B20 FeGe (P2$_{1}$3) by PBE -> atomic volume 13 A^3/atom [experiment: volume = 12.89 Å³/atom (diffraction)]
Y$_{6}$TeO$_{12}$ (R$\bar{3}$) by r2SCAN+rVV10 -> atomic volume 13 A^3/atom
Zn2ScSbO6 (R3), electrons by r2SCAN + spin-orbit coupling -> max. power factor/τ (T = 300 K) 2.4 ×10¹⁰ W/(m K² s), max. power factor/τ (T = 600 K) 6.6 ×10¹⁰ W/(m K² s), max. power factor/τ (T = 900 K) 12 ×10¹⁰ W/(m K² s)
Rh$_{3}$Zn$_{8}$ (C2/m) by r2SCAN -> ħω_p (intraband, unscreened) 5.02 eV, lowest principal unscreened plasma frequency 3.95 eV, ħω of the lowest plasmon 15.29 eV, plasmonic quality factor −ε$_{1}$/ε$_{2}$ at 633 nm 0.24, percentage of solar radiation absorbed by an opaque slab 40 %, visible light transmittance of a 10 nm film 33 %
K$_{3}$Sc$_{2}$NpTe$_{6}$ (C2/m) by r2SCAN+rVV10 -> cohesive energy 4.05 eV atom⁻¹, ρ$_{calc}$ 4.98 g/cm^3, heat of formation with spin-orbit effects included -1.433 eV atom⁻¹
GdCu$_{11}$(BO$_{4}$)(PO$_{4}$)$_{3}$ (Cm) by r2SCAN -> atomic volume 12 A^3/atom
La$_{5}$SnSi$_{2}$O (I4/mcm) by r2SCAN -> magnetic moment 0.0 μB/atom
Pm-3m LaZn(100) on Fm-3m GeTe(100) by r2SCAN+rVV10 (remark: this method failed a lab check: work of separation) -> W$_{sep}$ 1.80 J/m2
SnAsSe$_{3}$, isolated sheet, parallel-stacked bilayer, Se on top of Se by BEEF-vdW -> E$_{vac}$ − E$_{F}$ 5.5 eV
Rb$_{2}$As$_{3}$ (Fmmm) by r2SCAN + spin-orbit coupling (remark: The undoped crystal's own electrons and holes change the coefficient by 10 μV/K or more up to 10¹⁸ per cm³ at 600 K and up to 10¹⁹ at 900 K, and the second set's often at heavier doping and lower temperature too. Those values hang on the gap, and on giving electrons and holes the same relaxation time. r2SCAN usually makes a gap too narrow. HSE06 gives these bands a gap of 0.93 eV) -> intrinsic Seebeck coefficient at 600 K with DOS scattering 385 μV K⁻¹, intrinsic Seebeck coefficient at 900 K with DOS scattering 294 μV K⁻¹
Cu3Au2Ga (Cmmm) by r2SCAN -> real part of the dielectric function at 633 nm -14, ε$_{2}$ at 633 nm 7.0
ZrN (P$\bar{6}$2m) by SevenNet-0 (machine-learned potential) -> lowest zone-centre optic mode frequency (negative when imaginary) 109.6 1/cm